DFT results

a KTbS<sub>2</sub> (10-14)/La<sub>2</sub>SiO<sub>5</sub> (010) junction was studied in r2SCAN+rVV10 with HSE06 band edges (remark: 4f levels left out), where its valence offset (film less substrate) equals 1.71 eV and its conduction offset (film less substrate) equals -1.39 eV.
Within r2SCAN shifted to the HSE06 gap, ScNb(PO4)2(SO4) (space group Cc) is found to have an onset of direct absorption at 1 per μm of 4.39 eV, a calculated onset above band gap of 0.25 eV, an onset of direct absorption at 10 per μm of 4.58 eV, a direct absorption at 589 nm of 0.00 per μm and an efficiency of an ideal solar cell 0.5 μm thick by direct absorption of 0.0 %.
Rb<sub>12</sub>Au<sub>6</sub>O (space group R-3) was studied in DFT-r2SCAN, where its states at the Fermi level per eV per atom of its element (Au 5d) equals 0.008 and its states at the Fermi level per eV per atom of its element (O 2p) equals 0.23.
As measured, BaSi2 (Pnma) has a surface electron affinity of 3.2 eV (film). the orthorhombic BaSi<sub>2</sub> (010) surface (space group Pnma) was studied in DFT-r2SCAN, where its surface semilocal ionisation energy equals 3.96 eV and its surface semilocal electron affinity equals 2.95 eV.
The H<sub>i</sub>–N<sub>O</sub> complex in hexagonal La<sub>2</sub>O<sub>3</sub> (space group P-3m1) was studied in DFT-HSE06, where its binding energy (positive if they attract) (N_O(-1) + H_i(+1) → N_O–H_i(0)) equals 1.48 eV and its binding energy (positive if they attract) (N_O(-1) + H_i(-1) → N_O–H_i(-2)) equals -0.05 eV.
Na3IrO4 (space group Cmmm) (at 300 K) was studied in DFT-r2SCAN, where its frequency below which heat is carried in 100 nm grains (50%) equals 130 cm-1 and its frequency below which heat is carried in 100 nm grains (90%) equals 429 cm-1.
Within DFT-PBEsol, the (100) surface of CaRhCoP2 (space group I-4m2) (3.9 Å film) is found to have a surface energy of 1.45 J/m2.
Within DFT-r2SCAN, K<sub>3</sub>NaIr<sub>2</sub>O<sub>9</sub> (space group P6<sub>3</sub>/mmc) is found to have a nearest neighbours (Ir–O) of 1.81 Å, a nearest neighbours (Na–O) of 2.27 Å and a nearest neighbours (K–O) of 2.94 Å.
NpSi2 (space group C2/c) (+4.5% biaxial strain in the (001) plane) was studied in DFT-r2SCAN, where its magnetic moment equals 0.00 μB/atom.
Within r2SCAN+U shifted to the HSE06 gap, MoPO4 (space group Cmcm, No. 63) is found to have a refractive index at long wavelengths of 1.88, an electronic permittivity of 3.55, a refractive index at 589 nm of 1.92, a birefringence at long wavelengths of 0.078, a birefringence at 589 nm of 0.084 and a Abbe number of 36.
Within SevenNet-0 (machine-learned potential), Hf<sub>2</sub>CuGe<sub>2</sub> (space group C2/m) is found to have a formation energy of -0.56 eV/atom.
PdTe (space group R3m) was studied in DFT-r2SCAN, where its bulk modulus equals 89 GPa.
Within DFT-r2SCAN, Pd<sub>7</sub>Al (space group Fm-3m) is found to have a density of states within about 0.2 eV of the Fermi level of 1.269 states/eV per atom.
The Cr<sub>Zr</sub> defect in Ba<sub>2</sub>PtZrO<sub>6</sub> (space group Fm-3m) was studied in DFT-HSE06, where its transition level above valence band (+1/0) equals 0.01 eV, its transition level below conduction band (+1/0) equals 3.30 eV, its transition level above valence band (0/-1) equals 0.65 eV, its transition level below conduction band (0/-1) equals 2.66 eV, its transition level above valence band (-1/-2) equals 2.79 eV and its transition level below conduction band (-1/-2) equals 0.52 eV.
O on Sb's site in Y3Cu3Sb4 (space group I-43d) was studied in r2SCAN with HSE06 band edges, where its zero phonon line (electron capture at charge +1) equals 0.32 eV, its relaxation energy (electron capture at charge +1) equals 0.41 eV, its mean phonon energy (electron capture at charge +1) equals 5 meV, its lower bound on the Huang Rhys factor (electron capture at charge +1) equals 79.2 and its classical barrier to nonradiative capture (electron capture at charge +1) equals 0.00 eV.
Within r2SCAN+U, Cs2RbPu3F12 (space group R-3m) is found to have a sizes of spin moments (with spin-orbit coupling, Pu) of 4.16 μB and a net spin moment (with spin-orbit coupling) of 14.57 μB per formula unit.
the CaF<sub>2</sub> (111)–Ir (111) interface was studied in r2SCAN+rVV10 (remark: this method failed a lab check: a work of adhesion's change between two substrates), where its work of separation equals 0.54 J/m², its work of adhesion (at most twice the metal's surface energy) equals 0.54 J/m² and its contact angle equals 144 degrees.
Mg2RhGe (space group P63/mmc) was studied in r2SCAN, from the optical spectrum, where its plasma energy of the free electrons equals 5.14 eV.
SrCoAl2 (space group Cmcm) was studied in DFT-r2SCAN, where its magnetic moment equals 0.00 μB/atom.
C<sub>22</sub>H<sub>13</sub>IO<sub>2</sub> (space group P-1) was studied in r2SCAN+rVV10, where its electrons per atom (filled shells, I 5p) equals 4.9 and its band centre from the valence band top (filled shells, I 5p) equals -1.98 eV.
Within DFT-r2SCAN, Y<sub>3</sub>RhPd<sub>2</sub> (space group P4/mmm) is found to have a formation energy of -0.89 eV/atom.
Within DFT-r2SCAN, the TiW<sub>7</sub> (101) surface (space group P4/mmm) (top layer half a plane of TiW, then 2 W) is found to have an outer atoms move out from slab middle (W) of -0.32 Å and an outer atoms move out from slab middle (Ti) of -0.18 Å.
PdPt<sub>2</sub>In<sub>2</sub> (space group C2/c) was studied in DFT-r2SCAN, where its field gradient Vzz (Pd) equals 6.33 ×10²¹ V/m², its field gradient's asymmetry (Pd) equals 0.19, its quadrupole coupling size (Pd) equals 101 MHz, its highest NQR line (Pd) equals 30.1 MHz, its field gradient Vzz (In) equals 4.83 ×10²¹ V/m² and its field gradient's asymmetry (In) equals 0.90.
Within DFT-r2SCAN, Ti5GaSi2 (space group I4/mcm) is found to have a mean Bader basin volume (Ti) of 12.3 Å³, a mean Bader basin volume (Ga) of 23.3 Å³ and a mean Bader basin volume (Si) of 20.7 Å³.
Within r2SCAN+rVV10, WTe<sub>2</sub> (space group R3m) (remark: doubtful) is found to have a lattice thermal conductivity along the c axis at 300 K of 1.752 W/(m K).
Within r2SCAN+rVV10, CuGaS<sub>2</sub> (110) on a NbRuSb (110) substrate is found to have a work of separation of 1.55 J/m², a shortest distance across of 2.44 Å and an interface dipole of 0.763 eV.
Al6N5As (space group R3) (+0.5% biaxial strain in the (0001) plane) was studied in DFT-HSE06, where its calculated band gap equals 3.17 eV.
Pb2YUS6 (space group R3) was studied in r2SCAN+rVV10, where its electron mass (in the ab plane) equals 4.9 m_e and its electron mass (along c) equals 18 m_e.
Within DFT-r2SCAN, MnAuSn (space group F-43m) is found to have a density of 9.64 g/cm³, an energy above competing phases of -28 meV/atom, a cohesive energy of 3.56 eV/atom and a states at Fermi level of 0.28 per eV per atom.
Within r2SCAN+rVV10, Rh (111) on a cubic ZrO<sub>2</sub> (111) substrate (remark: this method failed a lab check: work of separation) is found to have a work of separation of 1.51 J/m².
CePtH<sub>5</sub> (space group Imm2) was studied in DFT-r2SCAN, where its hole mass (along c) equals 0.33 m_e, its hole mass (along a) equals 3.1 m_e and its hole mass (along b) equals 3.1 m_e.
Ta<sub>9</sub>Sn<sub>3</sub>N<sub>4</sub> (space group P-31m) was studied in DFT-PBEsol, where its calculated band gap equals 0.00 eV.